First-principles data

Mn2CoZn (P4mm)
functional: r²SCAN
energy above hull: 77 meV/atom
cohesive energy: 3.27 eV/atom
states at Fermi level: 0.35 per eV per atom
unenhanced Sommerfeld coefficient: 3.32 mJ/(mol K²)
density: 7.46 g/cm³

CeNi9In2 (P4/mbm)
functional: r²SCAN
energy above hull: 19 meV/atom
cohesive energy: 4.43 eV/atom
states at Fermi level: 0.89 per eV per atom
unenhanced Sommerfeld coefficient: 25.2 mJ/(mol K²)
density: 9.22 g/cm³
observed: Sommerfeld coefficient 72 mJ/(mol K²) (from the heat capacity, on a polycrystal)

Rb3PdH5 (P4/mbm)
functional: r²SCAN
vibrational entropy (50 K): 57.6 J/(mol K)
vibrational entropy (100 K): 117.9 J/(mol K)
vibrational entropy (200 K): 194.4 J/(mol K)
vibrational entropy (298 K): 248.4 J/(mol K)
vibrational entropy (600 K): 365.4 J/(mol K)
vibrational entropy (1000 K): 465.3 J/(mol K)

Ac2AgO4 (I4/mmm)
functional: r²SCAN
energy above hull: 0.0 meV/atom
cohesive energy: 5.75 eV/atom
states at Fermi level: 0.08 per eV per atom
unenhanced Sommerfeld coefficient: 1.33 mJ/(mol K²)
density: 8.94 g/cm³
formation energy with spin-orbit coupling: -2.702 eV/atom

V2Ru3Ga (P4/mmm)
functional: r²SCAN
energy above hull: 43 meV/atom
cohesive energy: 5.61 eV/atom
states at Fermi level: 0.65 per eV per atom
unenhanced Sommerfeld coefficient: 9.12 mJ/(mol K²)
density: 9.83 g/cm³

ZrPdAl (Pnma)
functional: r²SCAN
energy above hull: 58 meV/atom
cohesive energy: 5.20 eV/atom
states at Fermi level: 0.65 per eV per atom
unenhanced Sommerfeld coefficient: 4.59 mJ/(mol K²)
density: 7.07 g/cm³

BiCuO4 (Cmmm), ε_biax = +1% in the (001) plane
functional: PBEsol+DMFT
electronic heat capacity coefficient γ: 9.396 mJ/(mol K²)

YIrAl (Pnma)
functional: r²SCAN
isochoric heat capacity (50 K): 23.7 J/(mol K)
isochoric heat capacity (100 K): 47.7 J/(mol K)
isochoric heat capacity (200 K): 65.1 J/(mol K)
isochoric heat capacity (298 K): 70.2 J/(mol K)
isochoric heat capacity (600 K): 73.5 J/(mol K)
isochoric heat capacity (1000 K): 74.4 J/(mol K)

RhCoNi2Ag2 (Cm)
functional: PBEsol+DMFT
electronic heat capacity coefficient γ: 107.88 mJ/(mol K²)

UAsS (P4/nmm)
functional: r²SCAN
energy above hull: 0.0 meV/atom
cohesive energy: 5.25 eV/atom
states at Fermi level: 0.53 per eV per atom
unenhanced Sommerfeld coefficient: 3.78 mJ/(mol K²)
density: 8.91 g/cm³
formation energy with spin-orbit coupling: -1.466 eV/atom
observed: Sommerfeld coefficient 21.99 mJ/(mol K²) (at a low temperature, from the heat capacity, on a single crystal), density 9.326 g/cm³ (PbFCl type, X-ray diffraction)

Ba2Au4Ge3Si (P-4m2)
functional: r²SCAN
energy above hull: 43 meV/atom
cohesive energy: 3.91 eV/atom
states at Fermi level: 0.41 per eV per atom
unenhanced Sommerfeld coefficient: 9.6 mJ/(mol K²)
density: 9.69 g/cm³
formation energy with spin-orbit coupling: -0.525 eV/atom

W (Pm-3n)
functional: PET-OMAD-S (machine-learned potential)
lowest optical phonon at the zone centre (negative if imaginary): 111.3 cm⁻¹
mean linear thermal expansion coefficient at 300 K: 4.665 10⁻⁶/K
mean Grüneisen parameter at 300 K: 1.725
heat capacity at constant pressure at 300 K: 23.96 J/(mol K)
entropy at 298.15 K: 34.34 J/(mol K)
observed: W (Im-3m): linear thermal expansion coefficient 4.5 10⁻⁶/K (fiber), standard entropy 32.6 J/(mol K) (298.15 K, evaluated compilation); W (bcc, Im-3m): Grüneisen parameter 1.62, heat capacity 25.4 J/(mol K) (293 K)